K₂MgSnI₆ (No. 149) by r2SCAN+rVV10 → change of the mean refractive index with pressure 94.86 10⁻³ per GPa, largest stress-optic coefficient 32.07 per TPa, largest acousto-optic figure of merit for longitudinal sound 291.9 10⁻¹⁵ s³/kg, largest Brillouin figure n⁷p²/ρv 902.1 10⁻⁹ m² s/kg
Mg₂Ni₂In (No. 127) by r²SCAN → bulk modulus 83 GPa
LaAlTeO₆ (No. 149) by HSE → theoretical band gap 5.6 eV
lanthanum scandium oxide (No. 161) by r²SCAN → density 5.77 g/cm³, cohesive energy 7.11 eV/atom [experiment: LaScO3 (perovskite, Pnma): density = 5.786 g/cm³ (from unit-cell volume)]
KMnRhS₃ (No. 63) by r²SCAN → density 3.94 g/cm³, energy above competing phases 84 meV/atom, cohesive energy 4.01 eV/atom
CaAu5 (F-43m) by GGA-PBEsol → formation energy -0.4 eV per atom
Cs3LiSn4 (Cmc21) by r²SCAN → formation energy -0.4 eV per atom
yttrium monoselenide (No. 160) by r²SCAN → volume 24 Å³ per atom [experiment: YSe (Fm-3m): volume = 23.19 Å³/atom (diffraction)]
trilithium antimonide (No. 225) by r²SCAN → volume 17 Å³ per atom [experiment: volume = 17.75 Å³/atom (diffraction)]
PbCdSe₂ (No. 166) by HSE → theoretical band gap 0.9 eV
rocksalt thorium(IV) carbide (No. 225) by GGA-PBEsol → theoretical band gap 0.0 eV [experiment: band gap = 0 eV (a metal, no gap)]
EuIrGe2 (Cmcm) by r²SCAN → density 10.14 g/cm³, energy above competing phases 61 meV/atom, cohesive energy 4.93 eV/atom, states at Fermi level 0.57 per eV per atom